Simulation summary

crystal	space group	case	functional	remark	result	experiment
Y4GeTe2Se	P2/m	-	r2SCAN+rVV10	-	4d-projected local density of states at the Fermi level per eV per yttrium atom 0.58; 4s-projected local density of states at the Fermi level per eV per germanium atom 0.004; 4p-projected local density of states at the Fermi level per eV per germanium atom 0.091; 5s-projected local density of states at the Fermi level per eV per tellurium atom 0.003; 5p-projected local density of states at the Fermi level per eV per tellurium atom 0.079; 4p-projected local density of states at the Fermi level per eV per selenium atom 0.048	-
tin molybdenum sulfide (SnMoS4)	Cm	(100) plane strained biaxially by +3%	rVV10	-	DOS within ~0.2 eV of EF 0.362 states/eV per atom; E(ε) − E(0) 12.28 meV/atom; average in-plane stress (tensile positive) 2.893 GPa	-
La-Ag-Al compound LaAgAl5	P4/mmm	-	r2SCAN	-	CIELAB lightness L* 84; colour parameter a* -3; colour coordinate b* 0.00; CIELAB chroma 3	-
lithium nickel indium fluoride (LiNiInF6)	P42nm	-	r2SCAN+U	-	electron effective mass for density of states calculations 0.59 m0; effective density of states at the conduction band edge at 300 K 1.1e+19 per cm³; energy separation to the next conduction band of the same spin 0.69 eV; DOS effective mass m*_DOS (holes) 35 m0; effective density of states in the valence band at 300 K 5.3e+21 per cm³; valence-band separation Ev1 − Ev2 within the VBM spin channel 0.00 eV	-
mercury nickel oxide (HgNi2O3)	R-3m	-	r2SCAN+U	-	bulk modulus K 156 GPa	-
ordered Mg0.75Zn0.25Se	P-43m	Fe_Mg	r2SCAN+rVV10 with HSE06 band edges	-	number of unpaired electrons in the +1 charge state 5; number of unpaired electrons in the 0 charge state 4; number of unpaired electrons in the -1 charge state 3	-
strontium lanthanum tantalum oxide (Sr2LaTaO6)	P21/c	CB electrons	HSE06 + SOC	-	Seebeck coefficient S at T = 600 K and doping concentration 1e+18 cm⁻³ -603 μV/K; Seebeck coefficient S at T = 600 K and doping concentration 1e+19 cm⁻³ -408 μV/K; Seebeck coefficient S at T = 600 K and doping concentration 1e+20 cm⁻³ -232 μV/K; Seebeck coefficient S at T = 600 K and doping concentration 1e+21 cm⁻³ -128 μV/K	-
rhombohedral lanthanum ferrite	-	-	HISS	-	net magnetic moment μ 1.00 μB/atom	LaFeO3 (orthorhombic perovskite, Pnma): saturation moment per atom 0.0088 μB (single crystal, in a saturating field, weak ferromagnetic moment of canted antiferromagnet, bulk)
wurtzite zinc sulfide	-	(10-10) plane strained biaxially by +1%	M06-2X	-	calculated band-gap energy 6.02 eV	unstrained ZnS (P63mc): band gap 3.87 eV
lithium hexachloroniobate	R-3	Vac_Cl, at the chemical potential limit most favorable to the defect	r2SCAN+rVV10 with HSE06 band edges	further charges may be stable; The perfect crystal gains by a distortion that a defect or a carrier set off in another calculation, so it is probably unstable at 0 K, and these numbers are for the undistorted form	defect formation energy of the +1 charge state for EF at the valence band edge -1.62 eV; defect formation energy of the 0 charge state for EF at the valence band edge 0.69 eV	-
Ca(HSeO3)2·H2O	P-1	hole carriers	r2SCAN + SOC	The holes are so heavy that they may hop rather than move in bands, which the calculation assumes	peak thermoelectric power factor per relaxation time at 300 K 6.3 ×10¹⁰ W/(m K² s); peak thermoelectric power factor per relaxation time at 600 K 5.3 ×10¹⁰ W/(m K² s); peak thermoelectric power factor per relaxation time at 900 K 5.2 ×10¹⁰ W/(m K² s)	-
tantalum disilicide	I4/mmm	-	r2SCAN	-	DOS within ~0.4 eV of EF 0.263 states/eV per atom	-
Fe-Rh-Ir-Pt compound FeRhIrPt	Pmmm	-	r2SCAN	-	total DOS at the Fermi energy calculated with SOC 0.70 per eV per atom; cohesion energy calculated with SO coupling 5.52 eV per atom	-
zinc indium telluride (Zn3In2Te6)	R3	-	r2SCAN+rVV10	-	highest lattice vibrational frequency 206 cm⁻¹; ωLO,max at Γ 206 cm⁻¹; ⟨ωph⟩ 116 cm⁻¹; Debye temperature from the mean lattice vibrational frequency 223 K; largest phonon band gap 16 cm⁻¹; ZPVE 21.6 meV/atom	-
ordered KSe0.75S0.25	P3m1	-	AM05	-	electron effective mass m* 0.50 m0	-
Ba(SCN)Cl·H2O	Pnma	-	r2SCAN+rVV10	-	Ba 5p electron count per atom (filled states) 6.0; barycentre of the filled part of the Ba 5p band referenced to the valence band edge Ev -10.59 eV; C 2p electron count per atom (filled states) 2.1; barycentre of the filled part of the C 2p band referenced to the valence band edge Ev -3.44 eV; O 2p electron count per atom (filled states) 5.1; barycentre of the filled part of the O 2p band referenced to the valence band edge Ev -3.84 eV	-
SrY2Si2S8	Cc	-	r2SCAN	-	pressure coefficient of the band gap dE_g/dP -26.3 meV/GPa; calculated derivative of the band gap with respect to ln V 1.15 eV; calculated dE_g^dir/d ln V 0.81 eV; K 43.8 GPa	-
rubidium silver chloride (Rb4Ag3Cl10)	I4/mmm	-	r2SCAN+rVV10	-	visible light transmission (VLT) through a 10 nm film 91 %; energy width ΔE of the hyperbolic window 0.08 eV; ⟨ε2^inter⟩ (800–2500 nm) 8.1	-
potassium lutetium beryllium sulfide (KLuBeS3)	Cmcm	-	r2SCAN	-	distance between the nearest beryllium and sulfur atoms 2.08 Å; distance between the nearest lutetium and sulfur atoms 2.65 Å; distance between the nearest potassium and sulfur atoms 3.24 Å	-
Sr4NTe2	I4/mmm	-	r2SCAN+rVV10	-	electric field gradient (EFG) Vzz at nitrogen nuclei 1.41 ×10²¹ V/m²; ηQ(N) 0.00; modulus of the nitrogen nuclear quadrupole coupling e²Qq/h 0.695 MHz; position of the highest-frequency peak in the nitrogen NQR spectrum 0.521 MHz; electric field gradient (EFG) Vzz at tellurium nuclei -6.75 ×10²¹ V/m²; ηQ(Te) 0.00	-
palladium gallium arsenide (Pd2GaAs)	P21/c	-	r2SCAN	-	product of resistivity and electron mean free path along the least favourable axis 26.6 ×10⁻¹⁶ Ω m²	-
ZrGe on SiGe(001)	-	-	r2SCAN	-	γ_int 1.34 J m⁻²	-
CdSe3I2	P-1	-	r2SCAN	-	D_calc 4.58 g/cc; energy of cohesion 2.17 eV per atom	-
La-Co-Rh compound La8CoRh3	R-3m	-	r2SCAN	-	Drude plasma frequency 2.88 eV; √⟨v_F²⟩ 3.36 ×10⁵ m/s; resistivity–mean free path product (ρλ) 21.6 ×10⁻¹⁶ Ω m²; smallest intraband plasma frequency 2.47 eV; highest plasma frequency ωp in any direction 3.06 eV; resistivity–mean free path product along the best axis 19.5 ×10⁻¹⁶ Ω m²	-
zinc manganese hafnium sulfide (ZnMnHfS4)	Imma	-	r2SCAN	-	highest spin moment in any atom-centred sphere 4.28 Bohr magnetons; energy by which the best altermagnetic configuration is favored over the best non-altermagnetic one -11 meV per magnetic atom	-
Si in place of Al, Ga or In at the interface of In0.5Al0.5P on In0.5Ga0.5P(001)	-	0.78×10¹⁴ per cm²	r2SCAN	-	impurity segregation energy (interface minus bulk In0.5Ga0.5P) 0.05 eV; impurity segregation energy (interface minus bulk In0.5Al0.5P) -0.13 eV	-
calcium chromium nitride (Ca4CrN4)	P-1	-	r2SCAN	-	highest spin moment in any atom-centred sphere 1.41 Bohr magnetons	-
La2Au3Si	Pmm2	-	r2SCAN	-	bulk modulus K 83 GPa	-
La-Y-Sc compound LaYSc3	C2/m	-	r2SCAN	-	Drude plasma frequency 1.83 eV; √⟨v_F²⟩ 1.62 ×10⁵ m/s; resistivity–mean free path product (ρλ) 26.0 ×10⁻¹⁶ Ω m²; smallest intraband plasma frequency 1.53 eV; highest plasma frequency ωp in any direction 2.02 eV; resistivity–mean free path product along the best axis 21.7 ×10⁻¹⁶ Ω m²	-
Fe-Co-Al compound Fe5Co6Al	Immm	-	r2SCAN	-	second-order elastic constant C44 155 GPa; second-order elastic constant C55 85.8 GPa; second-order elastic constant C66 155 GPa	-
Hf-Pt-Al compound Hf6PtAl2	P-62m	under an applied pressure of 2 GPa	r2SCAN	-	mean atomic volume 19.8 Å3/atom	-
TlHClBr (010)	Cm	7.5 Å slab	r2SCAN	-	conduction band minimum below the vacuum level 2.58 eV	-